Calculated properties

Within DFT (r2SCAN), Cu2MgO4 in I41/amd is found to have a formation energy of -1.25 eV/atom.
Within r²SCAN + SOC, silver indium telluride in P-4m2 is found to have a valence spin splitting of 8 meV, a valence spin splitting coefficient α of 0.77 eV Å, a conduction spin splitting of 0.00 meV and a conduction spin splitting coefficient α of 0.43 eV Å.
Within DFT (r2SCAN), AgAl2OCl5 in Pbca is found to have a mean Bader basin volume (Ag) of 22.2 Å³, a mean Bader basin volume (Al) of 4.2 Å³, a mean Bader basin volume (O) of 18.4 Å³ and a mean Bader basin volume (Cl) of 34.6 Å³.
Hf4C3O in Cmmm was studied in DFT (r2SCAN), where its bulk modulus equals 242 GPa.
B2Os3Pu in P6/mmm was studied in DFT (r2SCAN), where its interband ε2 (3 eV) equals 17 and its interband ε2 (5 eV) equals 11.
Within DFT (r2SCAN), Nb6SnV in Pm-3 is found to have an electrons per atom (filled shells, Nb 4d) of 4.3, a band centre from the Fermi level (filled shells, Nb 4d) of -1.82 eV, an electrons per atom (filled shells, V 3d) of 3.7, a band centre from the Fermi level (filled shells, V 3d) of -1.31 eV, an electrons per atom (filled shells, Sn 5s) of 1.2 and a band centre from the Fermi level (filled shells, Sn 5s) of -8.54 eV.
N substituting for S in 10H-zinc sulphide in P63mc (Wyck. 2b, frac. coords. 1/3 2/3 0.88) was studied in hybrid DFT (HSE06) (remark: further charges may be stable), where its transition level above valence band (+1/-1) equals 0.25 eV and its transition level below conduction band (+1/-1) equals 3.13 eV.
Within r²SCAN + SOC, Mn3Pt12Zn in P4/mmm is found to have a spin magnetisation of 0.68 T.
Ca2PdAu in Fm-3m was studied in DFT (r2SCAN), where its mean Bader basin volume (Ca) equals 13.7 Å³, its mean Bader basin volume (Pd) equals 30.3 Å³ and its mean Bader basin volume (Au) equals 32.6 Å³.
Within DFT (r2SCAN), CuInLa4 in C2/c is found to have a unscreened plasma energy of free electrons of 2.27 eV, a least unscreened plasma energy over polarisations of 1.77 eV, a lowest plasmon of 11.36 eV, a plasmonic quality −ε1/ε2 at 633 nm of 0.48, a sunlight absorbed by an opaque piece of 34 % and a daylight through a 10 nm film of 24 %.
Within hybrid DFT (HSE06), InZrAg in P63/mmc (remark: without LO-TO splitting) is found to have a highest zone-center phonon of 199 cm-1.
Within HSE06 + SOC, n-type carriers in tetragonal lanthanum oxychloride is found to have a Seebeck coefficient at 600 K (doping 1e+18 per cm³) of -517 μV/K, a Seebeck coefficient at 600 K (doping 1e+19 per cm³) of -321 μV/K and a Seebeck coefficient at 600 K (doping 1e+20 per cm³) of -142 μV/K.
Within r²SCAN+rVV10 shifted to the HSE06 gap, Ba2FeS3 in Pnma is found to have a refractive index at 589 nm (along a) of 2.35, a refractive index at 589 nm (along b) of 2.40 and a refractive index at 589 nm (along c) of 2.48.
Within r²SCAN+rVV10 shifted to the HSE06 gap, C16H23NO8 in P1 is found to have an onset of direct absorption at 1 per μm of 3.94 eV, a theoretical onset above band gap of 0.01 eV, an onset of direct absorption at 10 per μm of 4.86 eV, a direct absorption at 589 nm of 0.00 per μm and an efficiency of an ideal solar cell 0.5 μm thick by direct absorption of 0.0 %.
In11Sn4 in P42/mnm was studied in DFT (r2SCAN), where its density equals 7.08 g/cm³, its cohesive energy equals 2.54 eV/atom and its states at Fermi level equals 0.52 per eV per atom.
GdRh2Si2 in I4/mmm was studied in rVV10, where its lattice constant a equals 4.100 Å and its lattice constant c equals 10.083 Å. Experiment gives it a = 4.042, c = 9.986 Å (ThCr2Si2-type tetragonal, powder X-ray diffraction).
GaRhZn2 in P63/mmc was studied in DFT (r2SCAN), where its electrons per atom (filled shells, Ga 4p) equals 2.6 and its band centre from the Fermi level (filled shells, Ga 4p) equals -3.70 eV.
CaMnO2 in P4/mmm was studied in DFT (LDA) (remark: not the ground state), where its formation energy equals -2.62 eV/atom.
Within DFT (r2SCAN), GeSe3Y4 in I4/mmm is found to have a bulk modulus of 79 GPa.
Within DFT (r2SCAN), TiPd3Pt6 in P21/m is found to have a nearest neighbours (Ti–Pt) of 2.62 Å, a nearest neighbours (Pt–Pt) of 2.71 Å, a nearest neighbours (Pd–Pd) of 2.75 Å and a nearest neighbours (Pd–Pt) of 2.76 Å.
Within DFT (r2SCAN), AlCuSr in C2/m is found to have a mean Bader charge (Sr) of 1.31 e, a mean Bader charge (Cu) of -1.51 e and a mean Bader charge (Al) of 0.19 e.
AuPd2Sn2 in P3m1 was studied in DFT (r2SCAN), where its width of hyperbolic range equals 0.00 eV and its mean interband ε2 from 800 to 2500 nm equals 32.
Within DFT (r2SCAN), O8Se3Zn2 in C2/c is found to have a mean Bader basin volume (Zn) of 9.3 Å³, a mean Bader basin volume (Se) of 16.2 Å³ and a mean Bader basin volume (O) of 14.5 Å³.
Mg2NiO3 in Immm was studied in PBEsol+U, where its electronic permittivity equals 3.97, its ionic permittivity equals 6.79, its refractive index equals 1.99, its birefringence equals 0.078, its reflectance below the gap equals 0.110 and its electronic polarisability equals 6.59 Å³ per formula unit.